According to PET-OMAD-S (machine-learned potential), ordered ZnS₀.₅Se₀.₅ (P3m1, trigonal) has a lowest optical phonon at the zone centre (negative if imaginary) of 60.74 cm⁻¹, a mean linear thermal expansion coefficient at 300 K of 6.992 10⁻⁶/K, a thermal expansion coefficient across the c axis at 300 K of 6.979 10⁻⁶/K, a thermal expansion coefficient along the c axis at 300 K of 7.018 10⁻⁶/K, a mean Grüneisen parameter at 300 K of 0.786 and a heat capacity at constant pressure at 300 K of 46.50 J/(mol K).

At the PET-OMAD-S (machine-learned potential) level, TaMo₃ (P4/mmm, tetragonal) shows a lowest optical phonon at the zone centre (negative if imaginary) of 123.9 cm⁻¹, a mean linear thermal expansion coefficient at 300 K of 5.419 10⁻⁶/K, a thermal expansion coefficient across the c axis at 300 K of 5.327 10⁻⁶/K, a thermal expansion coefficient along the c axis at 300 K of 5.602 10⁻⁶/K, a mean Grüneisen parameter at 300 K of 1.584 and a heat capacity at constant pressure at 300 K of 94.16 J/(mol K).

At the PBEsol level, B1 barium monosulfide (BaS) (at 1 GPa) shows a mean electronic relative permittivity of 5.057, a mean linear thermal expansion coefficient at 300 K of 11.33 10⁻⁶/K, a mean Grüneisen parameter at 300 K of 1.358, a heat capacity at constant pressure at 300 K of 48.62 J/(mol K), an entropy at 298.15 K of 77.66 J/(mol K) and a long-wavelength refractive index (mean over directions) of 2.249. Experimentally, BaS (Fm-3m) at ambient pressure has a heat capacity of 49.4 J/(mol K) (298.15 K), a standard entropy of 78.2 J/(mol K) (298.15 K, evaluated compilation) and a refractive index of 2.155 (at 589 nm, 298 K). Experimentally, BaS (cubic, Fm-3m) at ambient pressure has a linear thermal expansion coefficient of 12 10⁻⁶/K (298 to 1273 K). Experimentally, BaS (rock-salt, Fm-3m) at ambient pressure has an electronic permittivity of 4.5.

At the PET-OMAD-S (machine-learned potential) level, C15 ZrMo2 (Fd-3m) shows a lowest optical phonon at the zone centre (negative if imaginary) of 171.0 cm⁻¹, a mean linear thermal expansion coefficient at 300 K of 4.561 10⁻⁶/K, a mean Grüneisen parameter at 300 K of 1.102, a heat capacity at constant pressure at 300 K of 70.83 J/(mol K) and an entropy at 298.15 K of 96.21 J/(mol K).

According to PET-MAD, harmonic (on a structure that the potential relaxed and DFT didn't), argentous fluoride (AgF) (C2/c, monoclinic) has a ratio of the lowest phonon gap's upper edge to its lower (1 if there is no gap) by a learned potential of 1, a zero-point energy by a learned potential of 26.7 meV per atom, a vibrational entropy at 298 K by a learned potential of 79.4 J/(mol K) and a harmonic heat capacity at 298 K by a learned potential of 47.4 J/(mol K). When AgF (Fm-3m) is measured, the heat capacity is 51.92 J/(mol K) (298 K). When AgF (cubic, Fm-3m) is measured, the standard entropy is 84 J/(mol K) (298 K).

At the PET-MAD, anharmonic (SCPH), at 300 K (on a structure that the potential relaxed and DFT didn't) level, rock-salt strontium monoxide (SrO) (Fm3̄m, cubic) (temperature: 300) shows a volume at 300 K by SCPH in a learned potential of 17.44 Å³ per atom and a vibrational entropy at 300 K by SCPH in a learned potential of 54.6 J/(mol K). In the lab, it shows a volume of 14.99 Å³/atom (diffraction) and a standard entropy of 54 J/(mol K) (298 K).

According to PET-OMat, harmonic (on a structure that the potential relaxed and DFT didn't), MnNiAs (Pnma, orthorhombic) (element: Ni) has a ratio of the lowest phonon gap's upper edge to its lower (1 if there is no gap) by a learned potential of 1, a zero-point energy by a learned potential of 32.9 meV per atom, a vibrational entropy at 298 K by a learned potential of 95.1 J/(mol K), a harmonic heat capacity at 298 K by a learned potential of 69.9 J/(mol K), a mean frequency of Ni's vibrations by a learned potential of 184 cm⁻¹ and a root-mean-square displacement of Ni along one axis at 298 K by a learned potential of 0.085 Å.

At the PET-OMAD-S (machine-learned potential) level, AlInP2 (P-4m2) shows a mean linear thermal expansion coefficient at 300 K of 3.403 10⁻⁶/K, a mean Grüneisen parameter at 300 K of 0.473, a heat capacity at constant pressure at 300 K of 87.12 J/(mol K) and an entropy at 298.15 K of 108.88 J/(mol K).

According to PBEsol, harmonic, Li7Si2 (P-3m1) has a ratio of the lowest phonon gap's upper edge to its lower (1 if there is no gap) by PBEsol of 1, a zero-point energy by PBEsol of 53.8 meV per atom and a vibrational entropy at 298 K by PBEsol of 189.0 J/(mol K).

At the PET-OMat, harmonic (on a structure that the potential relaxed and DFT didn't) level, CeCdF₆ (P2₁/m, monoclinic) shows a ratio of the lowest phonon gap's upper edge to its lower (1 if there is no gap) by a learned potential of 1, a zero-point energy by a learned potential of 40.0 meV per atom, a vibrational entropy at 298 K by a learned potential of 236.0 J/(mol K) and a harmonic heat capacity at 298 K by a learned potential of 179.2 J/(mol K).

At the PET-OMAD-S (machine-learned potential) level, L12 YPt3 (Pm-3m) shows a lowest optical phonon at the zone centre (negative if imaginary) of 121.8 cm⁻¹, a mean linear thermal expansion coefficient at 300 K of 10.62 10⁻⁶/K, a mean Grüneisen parameter at 300 K of 2.369, a heat capacity at constant pressure at 300 K of 98.52 J/(mol K) and an entropy at 298.15 K of 155.80 J/(mol K).

At the PET-OMAD-S (machine-learned potential) level, zinc monoxide (ZnO) (at 4 GPa) shows a lowest optical phonon at the zone centre (negative if imaginary) of 81.19 cm⁻¹, a mean linear thermal expansion coefficient at 300 K of 2.943 10⁻⁶/K, a mean Grüneisen parameter at 300 K of 0.493, a heat capacity at constant pressure at 300 K of 39.88 J/(mol K) and an entropy at 298.15 K of 45.38 J/(mol K). Experiment gives ZnO (P63mc) at ambient pressure a Grüneisen parameter of 0.81 and a standard entropy of 43.64 J/(mol K) (single crystal, 298.15 K, calorimetry). Experiment gives ZnO (hexagonal, P63mc) at ambient pressure a linear thermal expansion coefficient of 6.84 10⁻⁶/K. Experiment gives ZnO (zincite, P63mc) at ambient pressure a heat capacity of 40.25 J/(mol K) (298 K).

At the PET-OMAD-S (machine-learned potential) level, potassium lutetium sulfide (KLuS2) (R3̄m, rhombohedral) shows an entropy at 298.15 K of 149.36 J/(mol K).

At the r2SCAN+U, harmonic level, Li₄WO₅ (P1̄, triclinic) shows a ratio of the lowest phonon gap's upper edge to its lower (1 if there is no gap) by r2SCAN+U of 1, a zero-point energy by r2SCAN+U of 72.6 meV per atom and a vibrational entropy at 298 K by r2SCAN+U of 164 J/(mol K).

According to PBEsol, ordered In₀.₅Ga₀.₅N (P3m1, trigonal) has an entropy at 298.15 K of 40.28 J/(mol K).

According to PBEsol, hcp Hf (P63/mmc) has a lowest optical phonon at the zone centre (negative if imaginary) of 78.46 cm⁻¹, a mean linear thermal expansion coefficient at 300 K of 6.426 10⁻⁶/K, a mean Grüneisen parameter at 300 K of 1.150, a heat capacity at constant pressure at 300 K of 25.18 J/(mol K) and an entropy at 298.15 K of 44.97 J/(mol K). In the lab, it shows a linear thermal expansion coefficient of 6.12 10⁻⁶/K (298 K), a Grüneisen parameter of 0.98, a heat capacity of 26.3 J/(mol K) (293 K) and a standard entropy of 43.6 J/(mol K) (α hexagonal).

According to PBEsol, quasi-harmonic to first order, at constant pressure, TbH2 (Fm-3m) has a heat capacity at constant pressure at 300 K by PBEsol of 34.8 J/(mol K).

According to PBEsol, harmonic, half-Heusler ThPtSn (element: Sn) has a ratio of the lowest phonon gap's upper edge to its lower (1 if there is no gap) by PBEsol of 1, a zero-point energy by PBEsol of 19.8 meV per atom, a vibrational entropy at 298 K by PBEsol of 130.5 J/(mol K), a harmonic heat capacity at 298 K by PBEsol of 72.9 J/(mol K), a mean frequency of Sn's vibrations by PBEsol of 123 cm⁻¹ and a root-mean-square displacement of Sn along one axis at 298 K by PBEsol of 0.078 Å.

At the PET-OMAD-S (machine-learned potential) level, magnesite (magnesium carbonate) (MgCO3) (R3̄c, rhombohedral) shows a mean linear thermal expansion coefficient at 300 K of 9.526 10⁻⁶/K, a mean Grüneisen parameter at 300 K of 1.135, a heat capacity at constant pressure at 300 K of 76.30 J/(mol K) and an entropy at 298.15 K of 65.25 J/(mol K). When it is measured, the linear thermal expansion coefficient is 11 10⁻⁶/K (calcite, single value for anisotropic crystal), the Grüneisen parameter is 1.32 (magnesite, 298 K), the heat capacity is 75.52 J/(mol K) (298 K) and the standard entropy is 65.7 J/(mol K) (298.15 K, evaluated table of thermochemical data).

According to r2SCAN, harmonic, at constant volume, Li2Hf3O7 (P63) has a harmonic heat capacity at 298 K by r2SCAN of 226 J/(mol K).

According to r2SCAN, harmonic, Li₂CaF₄ (I4/mmm, tetragonal) has a ratio of the lowest phonon gap's upper edge to its lower (1 if there is no gap) by r2SCAN of 1, a zero-point energy by r2SCAN of 55.3 meV per atom and a vibrational entropy at 298 K by r2SCAN of 146.3 J/(mol K).

According to PBEsol, delafossite copper(I) gallium oxide (CuGaO2) (R3̄m, rhombohedral) (at 15 GPa) has an entropy at 298.15 K of 76.88 J/(mol K). As measured, CuGaO2 (R-3m) at ambient pressure has a standard entropy of 83.3 J/(mol K) (298 K).

At the harmonic phonons (r2SCAN+U, with PBE+U+D3's Born charges) level, BeMnF₄ (I4̄2m, tetragonal) shows a ratio of the lowest phonon gap's upper edge to its lower (1 if there is no gap) by r2SCAN+U of 1.23, a zero-point energy by r2SCAN+U of 66.6 meV per atom, a vibrational entropy at 298 K by r2SCAN+U of 127.2 J/(mol K) and a harmonic heat capacity at 298 K by r2SCAN+U of 114.6 J/(mol K).

According to PET-OMAD-S (machine-learned potential), AlB2-type niobium diboride (NbB2) (P6/mmm, hexagonal) (at 6 GPa) has a lowest optical phonon at the zone centre (negative if imaginary) of 417.8 cm⁻¹, a mean linear thermal expansion coefficient at 300 K of 7.221 10⁻⁶/K, a thermal expansion coefficient across the c axis at 300 K of 1.760 10⁻⁶/K, a thermal expansion coefficient along the c axis at 300 K of 18.14 10⁻⁶/K, a mean Grüneisen parameter at 300 K of 1.830 and a heat capacity at constant pressure at 300 K of 49.50 J/(mol K). Experiment gives NbB2 (P6/mmm) at ambient pressure a linear thermal expansion coefficient of 7.9 10⁻⁶/K (293 to 1273 K), a linear thermal expansion coefficient of 5.51 10⁻⁶/K (polycrystal, in the basal plane, 298 to 1023 K, high-temperature X-ray diffraction) and a linear thermal expansion coefficient of 8.4 10⁻⁶/K (along c). Experiment gives NbB2 (hexagonal, P6/mmm) at ambient pressure a heat capacity of 48 J/(mol K).